Q: What does DFT-PBEsol give for ordered Sc0.6In0.4N (No. 71) (remark: doubtful)?
A: The effective mass of electrons is 0.46 m_e.

Q: What does r2SCAN+rVV10 give for Nb3SBr7 (No. 156)?
A: The formation enthalpy is -1.20 eV/atom.

Q: What does SCAN+rVV10 give for Ir8CoRu (No. 83)?
A: The near-Fermi-level density of states (DOS, window half-width ≈ 0.4 eV) is 0.885 states/eV per atom and the Ir4Co–Ir4Ru mixing energy (I4/m endmembers as reference) is 29.67 meV atom⁻¹.

Task: estimate the r2SCAN+U result for BiMgCo3O8 (No. 166) (for T = 600 K).
Answer: intragrain lattice thermal conductivity along a for a grain size of 100 nm 7.9 W/m·K, κ_L along b in a single 100 nm grain 7.9 W/m·K and single-grain lattice thermal conductivity κ_l (c axis, 100 nm grain) 4.7 W/m·K

Task: estimate the DFT-r2SCAN result for Zr4Rh2N (No. 227).
Answer: L* 73, a* value 5, yellowness (b*) 0.00 and C*_ab 5

Task: estimate the DFT-r2SCAN result for TiNbMo2O6 (No. 146) (under 10 GPa pressure).
Answer: volumetric strain -4.607 %

Q: What does r2SCAN+SOC give for hole-type charge carriers in α-Zr2N2S (remark: The undoped crystal's own electrons and holes change the coefficient by 10 μV/K or more up to 10¹⁸ per cm³ at 900 K, and the second set's often at heavier doping and lower temperature too. Those values hang on the gap, and on giving electrons and holes the same relaxation time. r2SCAN usually makes a gap too narrow. HSE06 gives these bands a gap of 1.42 eV)?
A: The Seebeck coefficient (1e+18 cm⁻³ doping, 600 K) is 499 uV/K, the Seebeck coefficient (1e+19 cm⁻³ doping, 600 K) is 305 uV/K, the Seebeck coefficient (1e+20 cm⁻³ doping, 600 K) is 137 uV/K and the Seebeck coefficient (1e+21 cm⁻³ doping, 600 K) is 54 uV/K.

Task: estimate the an estimate of Ce³⁺'s light (r2SCAN+U ΔSCF and a learned potential's force constants) result for BaSrSiO4 (No. 19).
Answer: estimated ΔE_Stokes(Ce³⁺) 0.49 eV and estimated bandwidth of each component of the Ce³⁺ emission doublet at 300 K 274 meV

Q: What does DFT-r2SCAN give for the Mg2GaPN4 (230) surface (No. 31) (terminated by MgGa (out of Mg4Ga2P2N4) over N, N, Mg3GaP2N4 (out of Mg4Ga2P2N4) and N)?
A: The out-of-plane displacement of outer gallium atoms (positive away from the slab centre) is -0.32 Å and the out-of-plane displacement of outer magnesium atoms (positive away from the slab centre) is -0.06 Å.

Task: estimate the PET-OMat-S (machine-learned potential) result for Mn3Co5 (No. 25) (+4.5% biaxial strain in (001), no Poisson relaxation).
Answer: strain energy 32.12 meV atom⁻¹ and direction-averaged in-plane stress σ_ip (positive for tension) 12.37 GPa

Task: estimate the r2SCAN+rVV10 result for a neodymium antimonide (100) [Fm-3m]/cadmium sulfide (110) [F-43m] junction (remark: this method failed a lab check: work of separation).
Answer: interface separation energy 0.61 J m-2

Q: What does MACE-MPA-0 (machine-learned potential) give for Heusler MnPd2Ge?
A: The formation enthalpy is -0.35 eV/atom.

Task: estimate the r2SCAN+rVV10 shifted to the HSE06 gap result for Cs2LiAmCl6 (No. 225).
Answer: n_∞ 1.69, ε_∞ 2.85, refractive index at 589 nm 1.71, ν_d 31, direct absorption onset at α = 1 μm⁻¹ 3.02 eV and computed E_onset − E_g 0.07 eV

Task: estimate the r2SCAN shifted to the HSE06 gap result for Sm2Zn(SO4)2(TeO3)2 (No. 2) (remark: 4f levels left out).
Answer: direct absorption onset at α = 1 μm⁻¹ 5.96 eV, computed E_onset − E_g 0.12 eV, direct absorption onset at α = 10 μm⁻¹ 5.99 eV, optical absorption coefficient for vertical transitions at a wavelength of 589 nm 0.00 per μm and theoretical maximum power conversion efficiency of a 0.5 μm thick solar cell from direct absorption 0.0 %

Task: estimate the r2SCAN+SOC result for hole-type charge carriers in Na2SO4-V (remark: The holes are so heavy that they may hop rather than move in bands, which the calculation assumes).
Answer: Seebeck coefficient (1e+18 cm⁻³ doping, 900 K) 846 uV/K, Seebeck coefficient (1e+19 cm⁻³ doping, 900 K) 648 uV/K, Seebeck coefficient (1e+20 cm⁻³ doping, 900 K) 449 uV/K and Seebeck coefficient (1e+21 cm⁻³ doping, 900 K) 249 uV/K

Q: What does DFT-r2SCAN give for Ag5Au2In (No. 55)?
A: The intensity reflection coefficient at 450 nm is 76 %, the intensity reflection coefficient at 550 nm is 80 %, the intensity reflection coefficient at 633 nm is 81 % and the intensity reflection coefficient at 650 nm is 82 %.

Q: What does PET-MAD-S 1.6 (machine-learned potential) give for AlSiP (P3m1)?
A: The mean atomic volume is 20.5 Å^3/atom.

Task: estimate the r2SCAN+rVV10 result for GeBr2 (No. 64).
Answer: mean atomic volume 29.6 Å^3/atom
As measured, GeBr2 (P21/c) has a volume of 30.49 Å³/atom (diffraction).

Task: estimate the DFT-PBEsol result for YScPdPt (Amm2).
Answer: bulk elastic modulus 109 GPa

Q: What does r2SCAN+U give for K2AgUCl8 (No. 10)?
A: The effective density of states at the valence band edge at 300 K is 3.3e+20 cm⁻³, the energy separation to the next valence band of the same spin is 0.12 eV and the energy offset to the valence-band maximum of the other spin channel is 0.01 eV.

Q: What does DFT-HSE06 give for LiNb7O12 (P21/c)?
A: The highest Nb on-site moment magnitude within atom-centered spheres is 0.18 Bohr magnetons.

Q: What does optPBE-vdW give for CaTlInBr4 (No. 8)?
A: The mean atomic volume is 34.9 Å^3/atom.

Q: What does PET-OMAD-S (machine-learned potential) give for LaAgPt2In2 (No. 66)?
A: The mean atomic volume is 20.9 Å^3/atom.

Task: estimate the DFT-r2SCAN result for GaP (Pnnm).
Answer: shear modulus G 52 GPa and elastic modulus (E) 129 GPa
In the lab, GaP (F-43m) shows a shear modulus of 56.5 GPa and a Young's modulus of 139 GPa (polycrystal, 298 K).

Task: estimate the DFT-r2SCAN result for Na6PdCl8 (Fm-3m).
Answer: largest magnetic moment from the spin density integrated over an atomic sphere 1.26 Bohr magnetons

Task: estimate the DFT-HSE06 result for FeCo2PtN (P4/mmm) (at 12 GPa).
Answer: computed VBM–CBM gap 0.00 eV

Q: What does DFT-r2SCAN give for V2Ru3Ga (No. 123)?
A: The mean atomic volume is 13.4 Å^3/atom.

Q: What does PBE0 give for a Ga_{Zr}-C_{O} pair in monoclinic ZrO2?
A: The association energy for (C_{O}-Ga_{Zr})^•• from C_{O}^••• + Ga_{Zr}′ (isolated defects minus complex) is 2.49 eV, the association energy for (C_{O}-Ga_{Zr})^• from C_{O}^•• + Ga_{Zr}′ (isolated defects minus complex) is 2.36 eV and the association energy for (C_{O}-Ga_{Zr})′′′ from C_{O}′′ + Ga_{Zr}′ (isolated defects minus complex) is 0.28 eV.

Q: What does HSE06+SOC give for electron transport in CrN2 (No. 187)?
A: The Seebeck coefficient (1e+18 cm⁻³ doping, 600 K) is -317 uV/K, the Seebeck coefficient (1e+19 cm⁻³ doping, 600 K) is -401 uV/K, the Seebeck coefficient (1e+20 cm⁻³ doping, 600 K) is -218 uV/K and the Seebeck coefficient (1e+21 cm⁻³ doping, 600 K) is -84 uV/K.

Q: What does r2SCAN+rVV10 give for C10H13Cl3CoN4 (No. 9)?
A: The effective density of states at the valence band edge at 300 K is 8.1e+20 cm⁻³, the energy separation to the next valence band of the same spin is 0.00 eV and the energy offset to the valence-band maximum of the other spin channel is 0.30 eV.

Q: What does r2SCAN+U give for Ag2CrF7 (No. 15)?
A: The effective density of states at the valence band edge at 300 K is 1.7e+20 cm⁻³, the energy separation to the next valence band of the same spin is 0.00 eV and the energy offset to the valence-band maximum of the other spin channel is 0.39 eV.

Task: estimate the r2SCAN with HSE06 band edges result for S on N's site in SrC2O2N2 (R3c) (site 18b at 0.02 0.12 0.64, in equilibrium with the phases into which the crystal would decompose).
Answer: defect formation energy at the valence band maximum (q = 0) 4.25 eV and defect formation energy at the valence band maximum (q = -1) 9.17 eV